First-principles data

Within r2SCAN, Ti4CoZn (P4/mmm) is found to have a formation energy relative to the convex hull of 0.0 meV atom⁻¹, a cohesive energy E_c of 4.39 eV atom⁻¹, a total density of states (TDOS) at E_F of 0.54 per eV per atom, an unrenormalised electronic heat capacity coefficient of 7.68 mJ/(mol K²) and a volumetric mass density of 5.73 g/cm^3. La3Fe2Pd2Ge4 (Immm) was studied in r2SCAN, where its formation energy relative to the convex hull equals 54 meV atom⁻¹, its cohesive energy E_c equals 4.83 eV atom⁻¹, its total density of states (TDOS) at E_F equals 0.35 per eV per atom, its unrenormalised electronic heat capacity coefficient equals 9.1 mJ/(mol K²) and its volumetric mass density equals 7.45 g/cm^3. Within r2SCAN, Ti5NbGa4 (P4/mmm) is found to have a formation energy relative to the convex hull of 117 meV atom⁻¹, a cohesive energy E_c of 4.51 eV atom⁻¹, a total density of states (TDOS) at E_F of 0.56 per eV per atom, an unrenormalised electronic heat capacity coefficient of 13.1 mJ/(mol K²) and a volumetric mass density of 6.32 g/cm^3. Within r2SCAN, Hf4GaAl (P4/mcc) is found to have a formation energy relative to the convex hull of 19 meV atom⁻¹, a cohesive energy E_c of 5.70 eV atom⁻¹, a total density of states (TDOS) at E_F of 0.87 per eV per atom, an unrenormalised electronic heat capacity coefficient of 12.24 mJ/(mol K²), a volumetric mass density of 11.28 g/cm^3 and a formation energy with SOC of -0.389 eV atom⁻¹. Pd12Cu3Ag (P4/mmm) was studied in r2SCAN, where its formation energy relative to the convex hull equals 5 meV atom⁻¹, its cohesive energy E_c equals 4.04 eV atom⁻¹, its total density of states (TDOS) at E_F equals 1.13 per eV per atom, its unrenormalised electronic heat capacity coefficient equals 42.6 mJ/(mol K²) and its volumetric mass density equals 11.31 g/cm^3. lithium calcium silicate (Li2CaSiO4) (I-42m) was studied in r2SCAN, where its C_v(50 K) equals 10.4 J/(mol K), its C_v(100 K) equals 43.2 J/(mol K), its C_v(200 K) equals 101.6 J/(mol K), its C_v(298 K) equals 136.8 J/(mol K), its C_v(600 K) equals 178.4 J/(mol K) and its C_v(1000 K) equals 191.2 J/(mol K). The (100) face of LaPtPdGa2 (P4/nmm) (4.3 Å slab) was studied in PBEsol+DMFT, where its Sommerfeld coefficient γ equals 7.450 mJ/(mol K²). Y2GeAs (Cmcm) was studied in r2SCAN, where its formation energy relative to the convex hull equals 19 meV atom⁻¹, its cohesive energy E_c equals 5.13 eV atom⁻¹, its total density of states (TDOS) at E_F equals 0.32 per eV per atom, its unrenormalised electronic heat capacity coefficient equals 3.04 mJ/(mol K²) and its volumetric mass density equals 5.65 g/cm^3. Ba2GaSbO6 (Fm-3m) was studied in r2SCAN, where its lattice vibrational entropy at 50 K equals 13 J/(mol K), its lattice vibrational entropy at 100 K equals 55 J/(mol K), its lattice vibrational entropy at 200 K equals 147 J/(mol K), its lattice vibrational entropy at 298 K equals 223 J/(mol K), its lattice vibrational entropy at 600 K equals 379 J/(mol K) and its lattice vibrational entropy at 1000 K equals 502 J/(mol K). Within r2SCAN, Zr5Ru4In (P4/mmm) is found to have a formation energy relative to the convex hull of 37 meV atom⁻¹, a cohesive energy E_c of 6.23 eV atom⁻¹, a total density of states (TDOS) at E_F of 0.31 per eV per atom, an unrenormalised electronic heat capacity coefficient of 7.3 mJ/(mol K²) and a volumetric mass density of 8.84 g/cm^3. G-phase Sc6Co16Si7 was studied in r2SCAN, where its formation energy relative to the convex hull equals 0.0 meV atom⁻¹, its cohesive energy E_c equals 5.11 eV atom⁻¹, its total density of states (TDOS) at E_F equals 0.67 per eV per atom, its unrenormalised electronic heat capacity coefficient equals 45.8 mJ/(mol K²) and its volumetric mass density equals 6.38 g/cm^3. Within PBEsol, GaAlPN (Pmm2) is found to have a softest optical mode frequency at q = 0 (negative if unstable) of 150.0 cm⁻¹, an average linear thermal expansion coefficient at 300 K of 4.969 ×10⁻⁶ K⁻¹, a Grüneisen parameter at 300 K of 0.829, a molar heat capacity at constant pressure and 300 K of 79.20 J/(mol K) and a 298.15 K entropy of 77.96 J/(mol K). Within r2SCAN, AuSn4 in which indium replaces 5 of 16 tin atoms is found to have a relative formation volume ΔV_f/V_elements of -0.173 %, an enthalpy of formation from the elements of -0.109 eV/atom and a ΔE vs. competing phases of 0.047 eV/atom. Ag13Sb2 (P-1) was studied in r2SCAN, where its formation energy relative to the convex hull equals 34 meV atom⁻¹, its cohesive energy E_c equals 2.79 eV atom⁻¹, its total density of states (TDOS) at E_F equals 0.27 per eV per atom, its unrenormalised electronic heat capacity coefficient equals 9.8 mJ/(mol K²), its volumetric mass density equals 9.90 g/cm^3 and its formation energy with SOC equals 0.036 eV atom⁻¹. Within r2SCAN+rVV10, RbGdTe4 (P4/nbm) is found to have a C_v(50 K) of 88.2 J/(mol K), a C_v(100 K) of 127.8 J/(mol K), a C_v(200 K) of 143.4 J/(mol K), a C_v(298 K) of 147.0 J/(mol K), a C_v(600 K) of 148.8 J/(mol K) and a C_v(1000 K) of 149.4 J/(mol K). ScPd7Sb2 (I4/mmm) was studied in r2SCAN, where its formation energy relative to the convex hull equals 33 meV atom⁻¹, its cohesive energy E_c equals 4.39 eV atom⁻¹, its total density of states (TDOS) at E_F equals 0.28 per eV per atom, its unrenormalised electronic heat capacity coefficient equals 6.7 mJ/(mol K²), its volumetric mass density equals 9.64 g/cm^3 and its formation energy with SOC equals -0.598 eV atom⁻¹. IrCo2GeSi2 (P4mm) was studied in PBEsol+DMFT, where its Sommerfeld coefficient γ equals 8.766 mJ/(mol K²). Within r2SCAN, NbMoIr6 (P-6m2) is found to have a formation energy relative to the convex hull of 0.0 meV atom⁻¹, a cohesive energy E_c of 7.38 eV atom⁻¹, a total density of states (TDOS) at E_F of 0.46 per eV per atom, an unrenormalised electronic heat capacity coefficient of 8.56 mJ/(mol K²), a volumetric mass density of 19.08 g/cm^3 and a formation energy with SOC of -0.516 eV atom⁻¹. Within PBEsol+DMFT, the (100) surface of SrRhGa (P4/nmm) (8.7 Å film) is found to have a Sommerfeld coefficient γ of 3.732 mJ/(mol K²). BaSm2ZnO5 (Pnma) was studied in r2SCAN, where its C_v(50 K) equals 43.2 J/(mol K), its C_v(100 K) equals 98.1 J/(mol K), its C_v(200 K) equals 163.8 J/(mol K), its C_v(298 K) equals 190.8 J/(mol K), its C_v(600 K) equals 215.1 J/(mol K) and its C_v(1000 K) equals 220.5 J/(mol K). Eu6SbO12 (R-3) was studied in r2SCAN, where its formation energy relative to the convex hull equals 0.0 meV atom⁻¹, its cohesive energy E_c equals 5.48 eV atom⁻¹, its total density of states (TDOS) at E_F equals 0.47 per eV per atom, its unrenormalised electronic heat capacity coefficient equals 20.9 mJ/(mol K²), its volumetric mass density equals 7.52 g/cm^3 and its formation energy with SOC equals -2.880 eV atom⁻¹. W2Cu5Pt7Ni2 (I-42m) was studied in PBEsol+DMFT, where its Sommerfeld coefficient γ equals 34.80 mJ/(mol K²). Within PBEsol+DMFT, μ-Mo6Co7 is found to have a Sommerfeld coefficient γ of 66.34 mJ/(mol K²). Within r2SCAN+U, Eu2MnSi2O7 (P-421m) is found to have a lattice vibrational entropy at 50 K of 29 J/(mol K), a lattice vibrational entropy at 100 K of 85 J/(mol K), a lattice vibrational entropy at 200 K of 185 J/(mol K), a lattice vibrational entropy at 298 K of 263 J/(mol K), a lattice vibrational entropy at 600 K of 434 J/(mol K) and a lattice vibrational entropy at 1000 K of 577 J/(mol K). Within PBEsol+DMFT, orthorhombic iron tetraboride (FeB4) is found to have a Sommerfeld coefficient γ of 5.040 mJ/(mol K²). Experiment gives it a Sommerfeld coefficient of 10.2 mJ/(mol K²) (from the specific heat). Within PBEsol+DMFT, Pd5Ag3 (Fmmm) is found to have a Sommerfeld coefficient γ of 10.256 mJ/(mol K²). Within PBEsol, Si2Se3S (C2) is found to have an average high-frequency dielectric constant of 6.491, an average linear thermal expansion coefficient at 300 K of 10.84 ×10⁻⁶ K⁻¹, a Grüneisen parameter at 300 K of 0.495, a molar heat capacity at constant pressure and 300 K of 131.58 J/(mol K), a 298.15 K entropy of 185.40 J/(mol K) and a static refractive index n(0) averaged over directions of 2.548. thallium molybdate (Tl2MoO4) (C2) was studied in r2SCAN, where its C_v(50 K) equals 72.8 J/(mol K), its C_v(100 K) equals 100.8 J/(mol K), its C_v(200 K) equals 128.1 J/(mol K), its C_v(298 K) equals 143.5 J/(mol K), its C_v(600 K) equals 163.1 J/(mol K) and its C_v(1000 K) equals 170.1 J/(mol K). AgZn2AlSe4 (I-42m) was studied in r2SCAN, where its lattice vibrational entropy at 50 K equals 45.6 J/(mol K), its lattice vibrational entropy at 100 K equals 115.2 J/(mol K), its lattice vibrational entropy at 200 K equals 221.6 J/(mol K), its lattice vibrational entropy at 298 K equals 294.4 J/(mol K), its lattice vibrational entropy at 600 K equals 428.8 J/(mol K) and its lattice vibrational entropy at 1000 K equals 529.6 J/(mol K). Within r2SCAN, WMnFe (Imma) is found to have a formation energy relative to the convex hull of 142 meV atom⁻¹, a cohesive energy E_c of 5.15 eV atom⁻¹, a total density of states (TDOS) at E_F of 0.87 per eV per atom, an unrenormalised electronic heat capacity coefficient of 6.18 mJ/(mol K²), a volumetric mass density of 12.75 g/cm^3 and a formation energy with SOC of 0.147 eV atom⁻¹. CuCdGaS3 (Cm) was studied in r2SCAN, harmonic, at constant volume, where its molar heat capacity at constant volume at 298 K (harmonic, r²SCAN) equals 136.2 J/(mol K). Within PET-OMAD-S (machine-learned potential), Ga4PAs3 (P-4m2) is found to have a softest optical mode frequency at q = 0 (negative if unstable) of 63.36 cm⁻¹, an average linear thermal expansion coefficient at 300 K of 6.096 ×10⁻⁶ K⁻¹, a Grüneisen parameter at 300 K of 0.708, a molar heat capacity at constant pressure and 300 K of 184.88 J/(mol K) and a 298.15 K entropy of 257.44 J/(mol K).